Calculations on beta-gallium oxyhydroxide with r2SCAN (remark: without LO-TO splitting) yield a highest zone-center phonon frequency of 2801 cm-1. Calculations on orthorhombic Cr2IrB2 (No. 58) with r2SCAN yield a density of 10.36 g/cm³, an energy above competing phases of 18 meV/atom, a cohesive energy of 5.65 eV/atom and a states at Fermi level of 0.42 per eV per atom. Calculations on NaMg2Pt2 (I4/mmm) with r2SCAN yield a volume of 20.4 Å³/atom. With the RPA on formation and cohesion (on PBEsol's orbitals), we obtain for CaF2-type cobalt disilicide a cohesive energy by the RPA of 4.67 eV per atom. Experiment gives it a cohesive energy of 341.1 kcal/mol, or 4.931 eV per atom (latent heat of sublimation). Calculations on tetragonal ZrAlSi (No. 141) with r2SCAN yield a density of 4.64 g/cm³, an energy above competing phases of 108 meV/atom, a cohesive energy of 5.21 eV/atom and a states at Fermi level of 0.41 per eV per atom. With r2SCAN+U, we obtain for tetragonal lithium cobalt phosphate (LiCoPO4) (No. 122) a largest atomic moment of 2.59 μB, a magnetisation of 0.00 T and a lead of parallel spins over the best other order of -1 meV per magnetic atom. Measurements on LiCoPO4 (Pnma) find an ordered moment of 3.54 μB (for Co, at a low temperature, by neutron diffraction, on a single crystal). Measurements on LiCoPO4 (olivine, orthorhombic, Pnma) find a saturation moment per atom of 0.5143 μB (along b, pulsed-field magnetization). Calculations on orthorhombic K2NiSe2 (No. 71) with DD-r2SCANH with spin-orbit coupling yield an excess of the least direct gap over the band gap by DD-r2SCANH of 0.57 eV. Calculations on tetragonal barium perrhenate (BaRe2O8) (No. 82) with r2SCAN, of the electrons alone, at long wavelengths yield a refractive index of 1.659 and a birefringence of 0.034. Calculations on LaAcBiI5 (C2/m) with r2SCAN+D4 yield a density of 6.17 g/cm³ and an energy above competing phases of 34 meV/atom. With rev-vdW-DF2, we obtain for Ge2STe (R3m) (-0.75% biaxial strain in the (0001) plane) a lattice constant a of 3.982 Å, a lattice constant c of 20.70 Å, a density of 5.345 g/cm³, a mean distance to the nearest neighbour of 2.695 Å, a shortest distance from S to its first shell of neighbours of 2.591 Å and a longest distance from S to its first shell of neighbours of 2.591 Å. Calculations on orthorhombic B2NP (No. 35) (under 6 GPa pressure) with PBE+D3 yield a calculated band gap of 0.00 eV. With HSE06 with charged-cell correction, we obtain for tantalum-doped WSe2 with a dopant concentration of 10^20.65 cm⁻³, annealed at 425 °C after growth at 1100 °C, an anion share of 0.3 and a hydrogen partial pressure of 10^−3.5 bar an acceptor level of 0.151 eV. With PBEsol, we obtain for niggliite (PtSn) (remark: without LO-TO splitting) a highest zone-center phonon frequency of 190 cm-1. With r2SCAN+D4, we obtain for LuAgSe2 (P-421m) a formation energy of -1.36 eV/atom. Calculations on tetragonal MgCuGe (No. 129) with PBE yield a calculated band gap of 0.00 eV. Calculations on ThMnPO (P4/nmm) with r2SCAN+rVV10 yield a net magnetic moment of 0.00 μB/atom.